First-principles data

| Crystal | Space group | Case | measured | Method | Remark | Result |
|---|---|---|---|---|---|---|
| amorphous Se0.66Ge0.34 | - | - | - | r2SCAN+rVV10 | a learned potential made the glass; this method failed its lab check; its conductivities tend to be low | Allen-Feldman thermal conductivity (600 K) 0.164 W/(m K) |
| hexagonal Hf4SnC2Bi | P-6m2 | - | - | r2SCAN | - | field gradient Vzz (Sn) -31.4 ×10²¹ V/m²; field gradient's asymmetry (Sn) 0.00; field gradient Vzz (C) 0.13 ×10²¹ V/m²; field gradient's asymmetry (C) 0.00; field gradient Vzz (Bi) -43.6 ×10²¹ V/m²; field gradient's asymmetry (Bi) 0.00 |
| tetragonal Cd3HgTe4 | P-4m2 | Se incorporated on the Te sublattice (next to 2 Cd and 2 Hg), dopant: Se, 25% | Cd0.75Hg0.25Te (alloy, F-43m): optical gap = 1.03 eV (film, electrodeposited, annealed at 300 C, optical absorption) | HSE06 | - | calculated widest gap near the Fermi level 1.015 eV; calculated gap between filled and empty levels 1.015 eV |
| amorphous Se0.31Te0.27Sb0.22Ge0.2 | - | - | - | r2SCAN+rVV10 | a learned potential made the glass | electronic dielectric constant 14.5; static dielectric constant 29.2 |
| monoclinic Bi(SO4)F | C2/m | holes | - | r2SCAN+SOC | - | highest power factor over relaxation time (300 K) 17 ×10¹⁰ W/(m K² s); highest power factor over relaxation time (600 K) 22 ×10¹⁰ W/(m K² s); highest power factor over relaxation time (900 K) 22 ×10¹⁰ W/(m K² s) |
| cubic Ca2Ta2O7 | Fd-3m | - | volume = 12.67 Å³/atom (diffraction) | r2SCAN | - | volume 13 Å³ per atom |
| orthorhombic Sr2HgP2 | Cmc2_1 | - | - | r2SCAN+rVV10 | - | electrons per atom (filled shells, Hg 5d) 9.9; band centre from the valence band top (filled shells, Hg 5d) -7.32 eV; electrons per atom (filled shells, P 3p) 4.7; band centre from the valence band top (filled shells, P 3p) -1.75 eV |
| ScHf3N4 | Pm-3m | interstitial N | - | r2SCAN | - | volume that one added N atom takes up 13.5 Å³; change of the cell's net moment with one N atom added 0.00 μB |
| tetragonal RbO2H2F | P-42_1m | - | - | r2SCAN | - | distance to the next valence band 0.00 eV |
| monoclinic K3NaAu2Sb2 | Pm | - | - | SevenNet-0 (machine-learned potential) | - | bulk modulus 15 GPa |
| monoclinic Y6GeTe3Se2(010) | C2/m | 18.6 Å thick film | - | HSE06 | - | density of states within about 0.2 eV of the Fermi level 0.419 states/eV per atom |
| rhombohedral PbCr4Se8 | R-3m | - | - | r2SCAN+rVV10 | - | states at Fermi level with spin-orbit coupling 0.38 per eV per atom |
| amorphous Sn0.4Zn0.29Al0.18Ga0.13Ox | - | - | - | r2SCAN | a learned potential made the glass | static dielectric constant 13.397 |
| BaPtS3 | P63/mmc | - | - | r2SCAN shifted to the HSE06 gap | - | refractive index at 589 nm (across c) 3.36; refractive index at 589 nm (along c) 3.71 |
| cubic Ba2LaIrO6 | Fm-3m | - | - | r2SCAN | - | elastic constant (C11) 272 GPa; elastic constant (C12) 71.0 GPa; elastic constant (C44) 29.1 GPa |
| CrSnO4 | I-4m2 | (100) surface, 5.7 Å film | - | HISS | - | net magnetic moment 0.3 μB per atom |
| hexagonal RbPbIO6(10-12) | P6_322 | O-terminated, with O beneath | - | r2SCAN | - | outer atoms move out from slab middle (O) -0.17 Å |
| monoclinic Ca4LaO(BO3)3 | Cm | holes | - | HSE06+SOC | - | Seebeck coefficient at 900 K (doping 1e+18 per cm³) 742 μV/K; Seebeck coefficient at 900 K (doping 1e+19 per cm³) 544 μV/K; Seebeck coefficient at 900 K (doping 1e+20 per cm³) 347 μV/K; Seebeck coefficient at 900 K (doping 1e+21 per cm³) 157 μV/K |
| orthorhombic Rb3Ti2Cl9 | Cmc2_1 | - | - | r2SCAN+U+rVV10 | - | Curie Weiss temperature 9.5 K |
| rhombohedral Rb2ZnSnBr6 | R-3 | - | - | r2SCAN+rVV10 | - | field gradient Vzz (Rb) 1.38 ×10²¹ V/m²; field gradient's asymmetry (Rb) 0.00; quadrupole coupling size (Rb) 4.46 MHz; highest NQR line (Rb) 2.23 MHz; field gradient Vzz (Zn) 0.21 ×10²¹ V/m²; field gradient's asymmetry (Zn) 0.00 |
| Sc3Ru2Ga4 | C2/m | - | - | r2SCAN | - | resistivity times mean free path along worst axis 46.2 ×10⁻¹⁶ Ω m² |
| cubic CdS | F-43m | interstitial Mo | - | HSE06 | further charges may be stable | relaxation energy (electron capture at charge +3) 0.54 eV; emission width at 300 K (electron capture at charge +3) 0.41 eV |
| FeO4 | I-42m | on the lattice of RuO4 | - | MS-B86bl | - | calculated smallest direct gap 1.387 eV |
| rhombohedral Ni3Pt4 | R3 | - | - | r2SCAN | - | magnetisation 0.51 T; spin polarisation at Fermi level -63 % |
| trigonal Rb3Li2AgF9 | P-3m1 | - | - | r2SCAN | - | net magnetic moment 0.1 μB per atom |
| triclinic Bi14MoO24 | P1 | - | - | r2SCAN shifted to the HSE06 gap+SOC | - | refractive index at long wavelengths 2.32; electronic permittivity 5.40; refractive index at 589 nm 2.44; birefringence at long wavelengths 0.017; birefringence at 589 nm 0.020; Abbe number 15 |
| orthorhombic Sr2Ag5Zn4 | Fmmm | - | - | r2SCAN | - | states at the Fermi level per eV per atom of its element (Sr 4d) 0.55; states at the Fermi level per eV per atom of its element (Ag 4d) 0.040; states at the Fermi level per eV per atom of its element (Zn 3d) 0.005 |
| monoclinic Ag2CdGeTeSe3(111) | Cm | Se-terminated, with Ge, Se and Ag beneath, from the bulk band edges | - | r2SCAN+rVV10 | - | surface electron affinity 5.1 eV |
| monoclinic KCrF3 | - | - | - | r2SCAN+U | - | elastic constant (C11) 114 GPa; elastic constant (C12) 45.5 GPa; elastic constant (C13) 31.3 GPa; elastic constant (C22) 89.7 GPa; elastic constant (C23) 33.9 GPa; elastic constant (C33) 81.3 GPa |
| Ba3CoSb2O9 | P-3m1 | at 600 K | - | r2SCAN+U | - | median free path (heat carriers) 15 nm; median speed (heat carriers) 3.1 km/s; median lifetime (heat carriers) 4.1 ps |
| Ta2IrTe6 | C2/m | - | - | r2SCAN+rVV10 | - | resistivity times mean free path along worst axis 75.6 ×10⁻¹⁶ Ω m² |
| trigonal ZrNb2C3 | P-3m1 | - | - | PBEsol with the coupling to phonons | - | Sommerfeld coefficient γ 6.88 mJ/(mol K²) |